Calculated properties

SiS₂ [#137] was studied in DD-PBE0, where its calculated VBM–CBM gap equals 2.89 eV.
Within DFT-HSE06, MgAt₂ [#122] is found to have a calculated VBM–CBM gap of 3.55 eV.
Within DFT-HSE06, SrFe2IrO6(O2) [P-1] is found to have a calculated VBM–CBM gap of 0.90 eV.
Within DFT-r2SCAN, CuIrRhBa [#160] is found to have a calculated VBM–CBM gap of 0.00 eV.
Within DFT-HSE06, AcTlF₄ [#141] is found to have a calculated VBM–CBM gap of 5.76 eV.
KHgAs [P63/mmc] was studied in DFT-HSE06, where its calculated VBM–CBM gap equals 0.00 eV. As measured, it has a band gap of 0.14 eV (single crystal, thermal activation fit of resistivity).
Within DFT-HSE06, AlFrSe₂ [#15] is found to have a calculated VBM–CBM gap of 3.61 eV.
Within DFT-HSE06, Cu2ZnSiTe3S [P1] is found to have a calculated VBM–CBM gap of 1.64 eV.
Within DFT-HSE06, C₁₇H₁₃Cl₂NO₄ [#2] is found to have a calculated VBM–CBM gap of 3.41 eV.
Ba2NiCuSb2 [P-6m2] was studied in r2SCAN+rVV10, where its calculated VBM–CBM gap equals 0.00 eV.
Within DFT-HSE06, Bi2(SO4)(TeO3)2 [C2/c] is found to have a calculated VBM–CBM gap of 4.94 eV.
Mg₂SrCs₂S₄ [#12] was studied in HLE17, where its calculated VBM–CBM gap equals 3.79 eV.